Simulation summary

According to r²SCANh, InAl2As3 [P-4m2] has a calculated minimum vertical gap between the valence and conduction bands of 1.89 eV and a calculated density of 4.45 g/cc. According to r²SCAN+U, CoSi(BO₃)₂ [R3̄] has a calculated minimum vertical gap between the valence and conduction bands of 3.86 eV. According to HSE06, CdAlBiTe [R3m] has a calculated minimum vertical gap between the valence and conduction bands of 0.65 eV. In the lab, CuInS1.5Se0.5 (alloy, I-42d) shows a band gap of 1.3 eV (film, spray pyrolysis). In the lab, CuInSe0.5S1.5 (alloy, I-42d) shows a band gap of 1.33 eV (film, 295 K, optical transmission). According to HSE06, Cu₂In₂SeS₃ [C2] has a calculated minimum vertical gap between the valence and conduction bands of 1.09 eV, a calculated Eg^SOC of 1.08 eV and a calculated minimum direct band gap with spin-orbit coupling of 1.08 eV.